[r2SCAN+rVV10] RbNaZrTe₃ [C2/c, #15]: calculated least direct gap = 1.14 eV, calculated band gap with spin-orbit coupling = 0.99 eV
[HSE06 hybrid DFT] KUSiO5 [C2/c]: calculated least direct gap = 3.94 eV
[r2SCAN+rVV10] La3RhTe3 [I4132]: calculated least direct gap = 0.98 eV
[r2SCAN meta-GGA] Cu₃InO₆ [Cmmm, #65]: calculated least direct gap = 0.52 eV
[HSE06 hybrid DFT] ordered Ba₀.₅Ca₀.₅Te [C2/m, #12]: calculated least direct gap = 2.63 eV, calculated band gap with spin-orbit coupling = 1.90 eV, calculated least direct gap with spin-orbit coupling = 2.44 eV
[HSE06 hybrid DFT] Ag6Ge4Si6P12S [I-43m]: calculated least direct gap = 1.50 eV
[r2SCAN+U] Sr₃Cr₂MoO₉ [P3̄m1, #164]: calculated least direct gap = 1.50 eV
[HSE06 hybrid DFT] BaSe2 [C2/c]: calculated least direct gap = 1.67 eV
[HSE06 hybrid DFT] ordered GaSb₀.₅P₀.₅ [P4̄m2, #115]: calculated least direct gap = 0.83 eV
[HSE06 hybrid DFT] SnGeTe2 [P2/m]: calculated least direct gap = 0.62 eV
[HSE06 hybrid DFT] TiMnIrSi [F-43m]: calculated least direct gap = 1.91 eV, calculated band gap with spin-orbit coupling = 1.25 eV, calculated least direct gap with spin-orbit coupling = 1.86 eV
[HSE06 hybrid DFT] C₂₈H₂₆N₄O₄ [P1̄, #2]: calculated least direct gap = 3.31 eV, calculated band gap with spin-orbit coupling = 3.31 eV
[HSE06 hybrid DFT] Tl₂ScPuSe₄ [P2/m, #10]: calculated least direct gap = 1.78 eV
[HSE06 hybrid DFT] ilmenite LiNbO₃: calculated least direct gap = 5.50 eV, calculated band gap with spin-orbit coupling = 5.50 eV [expt.: LiNbO3 (R3c): smallest direct gap = 3.8 eV (single crystal, optical absorption), band gap = 4.0 eV (approximate)]
[r2SCAN+rVV10] C₃₀H₂₂N₈O₂ [P1̄, #2]: calculated least direct gap = 1.96 eV
[SCAN] BaLa2In2S7 [Pbam]: calculated least direct gap = 1.74 eV
[GW (G₀W₀@r2SCAN)] ZnAlON [Pmc2₁, #26]: calculated least direct gap = 4.50 eV, quasiparticle weight at valence top = 0.78, quasiparticle weight at conduction bottom = 0.83, calculated band gap with spin-orbit coupling = 4.03 eV, calculated least direct gap with spin-orbit coupling = 4.50 eV
[HSE06 hybrid DFT] Mn₃GeBr₈ [R3̄m, #166]: calculated least direct gap = 3.92 eV
[HSE06 hybrid DFT] Sr₆AmO₈ [Fm3̄m, #225]: calculated least direct gap = 2.70 eV
[HSE06 hybrid DFT] C₁₅H₁₀CsNO₅ [P2₁, #4]: calculated least direct gap = 3.18 eV, calculated band gap with spin-orbit coupling = 3.11 eV
[HSE06 hybrid DFT] Bi₃InS₆ [Cmc2₁, #36]: calculated least direct gap = 2.23 eV, calculated band gap with spin-orbit coupling = 1.46 eV, calculated least direct gap with spin-orbit coupling = 1.54 eV
[HSE06 hybrid DFT] AlSnO(BO3) [Pnma]: calculated least direct gap = 3.74 eV, density = 4.59 g/cm³, energy above competing phases = -9 meV/atom [expt.: band gap = 3.69 eV (powder, UV/Vis diffuse reflectance)]
[HSE06 hybrid DFT] AgScV₂O₇ [C2, #5]: calculated least direct gap = 3.53 eV, calculated band gap with spin-orbit coupling = 3.27 eV
[HSE06 hybrid DFT] KYZnTe₃ [Cmcm, #63]: calculated least direct gap = 2.13 eV, calculated band gap with spin-orbit coupling = 1.82 eV, calculated least direct gap with spin-orbit coupling = 1.88 eV
[HSE06 hybrid DFT] Na₃Sn₂ClF₆ [R3̄c, #167]: calculated least direct gap = 4.60 eV
[HSE06 hybrid DFT] CaGa₂MoO₆ [C2/c, #15]: calculated least direct gap = 1.95 eV
[r2SCAN+rVV10] ordered Ba₀.₅Ca₀.₅I₂ [P2/m, #10]: calculated least direct gap = 3.64 eV, calculated band gap with spin-orbit coupling = 3.37 eV
[HSE06 hybrid DFT] TlIF6 [R-3m]: calculated least direct gap = 4.82 eV, calculated band gap with spin-orbit coupling = 4.07 eV, calculated least direct gap with spin-orbit coupling = 4.29 eV
[HSE06 hybrid DFT] NaRaPO₄ [P3m1, #156]: calculated least direct gap = 6.10 eV, calculated band gap with spin-orbit coupling = 6.10 eV, calculated least direct gap with spin-orbit coupling = 6.10 eV
[r2SCAN+rVV10] Bi₂SnS₄ [Pnma, #62]: calculated least direct gap = 0.85 eV, calculated band gap with spin-orbit coupling = 0.45 eV [expt.: Bi2SnS4 (hexagonal): band gap = 0.54 eV]
[HSE06 hybrid DFT] BaAgP [I4₁md, #109]: calculated least direct gap = 0.84 eV, calculated band gap with spin-orbit coupling = 0.84 eV
[HSE06 hybrid DFT] RbNaTiGeO₅ [Cmme, #67]: calculated least direct gap = 5.02 eV, calculated band gap with spin-orbit coupling = 4.87 eV